## AuClCsF₂ in I4/mmm, No. 139
r2SCAN meta-GGA results
formation energy: -1.68 eV per atom

## Cu2CoO4 in P-1
r2SCANh results
calculated band gap: 0.79 eV

## F₆PbTi in R3̄m, No. 166
r2SCAN meta-GGA results
volume: 13.2 Å³ per atom

## AlAs₃BIn(100) slab in Imm2, No. 44, 3.8 Å thick
r2SCAN meta-GGA results
calculated band gap: 0.85 eV

## Al₃As₂P in P3m1, No. 156
DFT (PBEsol) results
formation energy: -0.47 eV per atom

## ordered Sn₀.₅Ge₀.₅Te in Cm, No. 8
HSE06 hybrid DFT results
calculated least direct gap: 0.68 eV

## AgInLi₂ in F4̄3m, No. 216
anisotropic Eliashberg theory in PBEsol results
superconducting temperature by anisotropic Eliashberg theory: 0.1 K

## CaMg₂Sb₂ in P3̄m1, No. 164
rev-vdW-DF2 results
net magnetic moment: 0.00 μB per atom

## PdRa₅Tl₂ in Fmmm, No. 69
r2SCAN meta-GGA results
formation energy: -0.34 eV per atom

## wolframite InO₄Ta
DFT (PBEsol) results
mean electron effective mass: 1.02 electron masses

## Cr2H5 in C2/c
r2SCAN meta-GGA results
density: 3.38 g/cm³
cohesive energy: 2.57 eV/atom

## ordered In₀.₅Ga₀.₅S₀.₅Se₀.₅ in R3m, No. 160, 2D slab, 3L
PBE+D3(BJ) results
cleavage energy: 0.33 J/m²

## BClF₄O₂ in Cc, No. 9
r2SCAN+D4 results
volume: 12.8 Å³ per atom
measured: volume 14.11 Å³/atom (diffraction)

## 2H-LiNbSe₂
r2SCAN+rVV10 results
density: 5.95 g/cm³
cohesive energy: 4.70 eV/atom

## ordered Na₀.₅Li₁.₅Bi in P6₃/mmc, No. 194
a learned potential, on a structure that the potential relaxed and DFT didn't results
volume by a learned potential, on a structure that it relaxed and DFT didn't: 22.77 Å³ per atom
formation energy by a learned potential, on a structure that it relaxed and DFT didn't: -0.504 eV per atom
energy above rivals by a learned potential, on a structure that it relaxed and DFT didn't: 42 meV per atom

## half-Heusler BiFeNb
GW (G0W0@PBE) results
calculated smallest direct gap: 1.012 eV

## ordered Ta₀.₇₅Nb₀.₂₅C in I4/mmm, No. 139
DFT (PBEsol) results
bulk modulus: 340 GPa

## GaSe₂Tl in I4/mcm, No. 140, at the lattice parameters of TlInSe₂
vdW-DF2 results
calculated smallest direct gap: 1.050 eV

## CMgN₂ in R3̄m, No. 166
r2SCAN meta-GGA results
density: 2.46 g/cm³
energy above competing phases: -317 meV/atom
cohesive energy: 5.48 eV/atom

## B₂GeLi₂O₈Ti in I4̄, No. 82
r2SCAN meta-GGA results
density: 3.26 g/cm³
energy above competing phases: 40 meV/atom
cohesive energy: 5.88 eV/atom

## Ga3Al2As4Sb in Cm, Pb substituting for Ga (site 3 of 3), 1 in 9
r2SCAN meta-GGA results
calculated gap between filled and empty levels: 0.000 eV

## tetragonal CaSi₂
DFT (PBE) results
shear modulus: 36 GPa
Young's modulus: 91 GPa

## w-BN in P63mc, +2% biaxial strain in the (0001) plane
DFT (PBE) results
static dielectric constant: 7.0
measured: unstrained BN (phase not stated): static permittivity 4 (ceramic, 298 to 373 K, at 10 MHz)

## O₄ReTl in Pnma, No. 62
HSE06 hybrid DFT results
calculated least direct gap: 4.69 eV

## IrRu in P6̄m2, No. 187
DFT (PBEsol) results
density of states within about 0.2 eV of the Fermi level: 0.914 states/eV per atom
mean Fermi velocity: 5.298 10⁵ m/s
shear modulus (Hill average): 180.3 GPa
Young's modulus (Hill average): 465.8 GPa
elastic constant C11: 666.5 GPa
elastic constant C12: 220.8 GPa

## BBeFeMn in Pmc2₁, No. 26, double counting: fixed, kelvin: 600
PBEsol+DMFT at 600 K with a fixed double counting, paramagnetic results
paramagnet's gap by DMFT: 0.0 eV
paramagnet's largest lasting local moment along one axis by DMFT: 1.8 μB
largest instantaneous local moment along one axis by DMFT: 2.50 μB

## alpha2-AlTi₃, external pressure of 1.5 GPa
DFT (PBEsol) results
change in volume: -1.178 %

## HfSb₄Zr₄ in Cmcm, No. 63
r2SCAN+rVV10 results
formation energy: -0.75 eV per atom

## Hf2MgB6 in R-3m
PET-OMAD-S (machine-learned potential) results
formation energy: -0.73 eV per atom

## cubic SrF2 in Fm-3m
r2SCAN meta-GGA results
hole mass (harmonic mean over directions): 2.241 m_e

## stishovite (SiO2) in P42/mnm, at 16 GPa
DFT (PBEsol) results
lattice constant a: 4.116 Å
lattice constant c: 2.651 Å
density: 4.442 g/cm³
mean distance to the nearest neighbour: 1.748 Å
shortest distance from Si to its first shell of neighbours: 1.748 Å
longest distance from Si to its first shell of neighbours: 1.771 Å
measured: SiO2 (stishovite (rutile structure), P42/mnm) at ambient pressure: density 4.29 g/cm³ (298 K); SiO2 (stishovite, P42/mnm) at ambient pressure: a = 4.179, c = 2.665 Å (298 K, X-ray diffraction)

## FeMg₂O₆Ru in R32, No. 155
r2SCAN+U results
density: 4.82 g/cm³
energy above competing phases: 38 meV/atom